When FrNiCoF$_{6}$ (francium nickel cobalt fluoride) (space group Imma) is calculated with r2SCAN+U, the average atomic basin volume of francium from Bader analysis is 39.7 Å3, the average atomic basin volume of nickel from Bader analysis is 8.6 Å3, the average atomic basin volume of cobalt from Bader analysis is 7.2 Å3 and the average atomic basin volume of fluorine from Bader analysis is 13.7 Å3. Experimentally, PbFeO(BO3) (Pnma) has a = 7.009, b = 5.941, c = 8.334 Å (293 K, diffraction, on the paper's own axes). We ran PBE0 on PbFeO(BO3) (space group Pnma) and found that its lattice parameter a is 7.284 Å, its length of lattice vector b is 5.994 Å and its c is 8.216 Å. When AcKTeSe (space group R3m) is calculated with r2SCAN+rVV10, the effective mass of holes in the a–b plane is 0.83 m₀ and the c-axis hole effective mass is 3.2 m₀. We ran HSE06 on MnCrN2 (space group I-42d) and found that its computed smallest valence-to-conduction band separation at the same k-point is 0.93 eV. We ran r2SCAN+rVV10 on InBi$_{2}$S$_{4}$Cl (space group C2/m) and found that its C11 is 82.4 GPa, its C12 is 40.5 GPa, its C13 is 30.7 GPa, its C22 is 116 GPa, its C23 is 34.7 GPa and its C33 is 90.6 GPa. We ran r2SCAN with HSE06 band edges on a Li-on-Ti substitution in anatase (TiO$_{2}$) (optimal growth conditions for forming the defect) and found that its formation energy ΔE$_{f}$ with the Fermi level at the center of the bandgap is 2.97 eV. When NpOsSi (neptunium osmium silicide) (space group Pnma) is calculated with r2SCAN, the formation energy per atom is -0.63 eV/atom. When Ir$_{4}$SiGe (space group Pmn2$_{1}$) is calculated with HISS, the N(E) within ~0.4 eV of E$_{F}$ is 0.297 states/eV per atom. We ran HSE06 on ZnGeAsP (space group Cc) and found that its optical dielectric constant is 10.7, its refractive index n is 3.27, its Δn is 0.053, its reflectance in the transparent region below the gap is 0.283 and its α$_{el}$ is 15.4 Å³ per formula unit. When Mo0.5W0.5Te2 on MoSTe is calculated with r2SCAN+rVV10 with HSE06 band edges, the CBO (Mo$_{0.5}$W$_{0.5}$Te$_{2}$ − MoSTe) is -0.341 eV. When the (111) facet of Mg$_{8}$SiSn$_{3}$ (space group Pm-3m) (d$_{slab}$ = 3.8 Å) is calculated with GW (G0W0 from r2SCAN), the computed energy gap is 1.22 eV. We ran r2SCAN on NbGaSi (niobium gallium silicide) (space group Cmcm) and found that its C11 is 296 GPa, its C12 is 79.0 GPa, its C13 is 138 GPa, its C22 is 262 GPa, its C23 is 78.6 GPa and its C33 is 298 GPa. We ran PBEsol on Li substituting for Pb (site 2 of 3) in Pb3TiO5 (space group P21) (1 in 12) (remark: doubtful: the result may have an error that comes from the set-up or the analysis) and found that its max. atomic spin moment m$_{s}$ is 0.162 μ_B. We ran r2SCAN+rVV10 on glassy C$_{72}$B$_{28}$ (ρ = 2.901 g/cm³) (remark: a learned potential made the glass) and found that its pressure P is 9.5 GPa. When Cu$_{2}$AgPS$_{4}$ (space group Pmn2$_{1}$) (under biaxial strain of +0.8% in the (001) plane) is calculated with PBEsol+D3, the E$_{strain}$ is 1.081 meV/atom and the ⟨σ$_{∥}$⟩ (tension positive) is 1.231 GPa. We ran r2SCAN on the La-Hg-Bi compound LaHg$_{2}$Bi (space group P4/mmm) and found that its crystallographic density D$_{x}$ is 10.92 g/cm3, its signed distance to the hull of all other phases (positive above) is 51 meV/atom and its Fermi-level density of states is 0.37 per eV per atom. We ran PBEsol on KHSe (space group R3m) and found that its Debye characteristic temperature from elastic data is 164.7 K. When a vacancy on the P sublattice in HgMgSi$_{2}$P$_{4}$ (space group I-4) is calculated with r2SCAN with HSE06 band edges (remark: further charges may be stable), the E$_{ZPL}$ (electron capture, initial charge 0) is 1.20 eV, the lattice reorganization energy λ (e⁻ capture, initial q = 0) is 0.37 eV, the mean energy of the phonons coupled to electron capture by a center of charge 0 is 25 meV, the classical barrier for nonradiative electron capture in the 0 charge state is 0.47 eV, the luminescence peak if a centre of charge 0 captures an electron radiatively is 0.83 eV and the full width at half maximum of the emission band at 300 K for electron capture at charge 0 is 0.34 eV. When a F-on-S substitution in Zn$_{4}$BeS$_{5}$ (zinc beryllium sulfide) (space group I-4m2) (2c site (0, 0.5, 0.25), most favorable growth conditions for this defect) is calculated with r2SCAN with HSE06 band edges, the defect formation energy ΔH$_{D}$,q (q = +1, E$_{F}$ = E$_{V}$) is 0.40 eV, the defect formation energy ΔH$_{D}$,q (q = 0, E$_{F}$ = E$_{V}$) is 3.17 eV and the defect formation energy ΔH$_{D}$,q (q = -1, E$_{F}$ = E$_{V}$) is 5.38 eV. When LiSr3IrO6 (space group C2/c) is calculated with r2SCAN, the vib. free energy (50 K) is 55 meV/atom, the vib. free energy (100 K) is 53 meV/atom, the vib. free energy (200 K) is 41 meV/atom, the vib. free energy (298 K) is 22 meV/atom, the vib. free energy (600 K) is -77 meV/atom and the vib. free energy (1000 K) is -265 meV/atom. We ran r2SCAN on BaIr$_{2}$SnSb (barium iridium tin antimonide) (space group P2$_{1}$/m) and found that its orbital-resolved DOS at E$_{F}$ for Ba 5d (eV⁻¹ per Ba atom) is 0.54, its orbital-resolved DOS at E$_{F}$ for Ir 5d (eV⁻¹ per Ir atom) is 0.80, its orbital-resolved DOS at E$_{F}$ for Sn 5s (eV⁻¹ per Sn atom) is 0.048, its orbital-resolved DOS at E$_{F}$ for Sn 5p (eV⁻¹ per Sn atom) is 0.56, its orbital-resolved DOS at E$_{F}$ for Sb 5s (eV⁻¹ per Sb atom) is 0.059 and its orbital-resolved DOS at E$_{F}$ for Sb 5p (eV⁻¹ per Sb atom) is 0.40. When TlBi2Cl7 (space group P-1) is calculated with r2SCAN+rVV10, the mean atomic volume is 28.5 Å3/atom. When a vacancy on the B sublattice in NaBS$_{2}$O$_{8}$ (space group P2/c) is calculated with r2SCAN with HSE06 band edges (remark: further charges may be stable), the E(0/+1) - E$_{VBM}$ is 1.13 eV, the E$_{CBM}$ - E(0/+1) is 7.12 eV, the E(-3/-2) - E$_{VBM}$ is 4.99 eV and the E$_{CBM}$ - E(-3/-2) is 3.26 eV. When AlS$_{2}$H (space group Cmc2$_{1}$) is calculated with r2SCAN+rVV10, the hole effective mass along a is 0.26 m₀ and the c-axis hole effective mass is 0.76 m₀.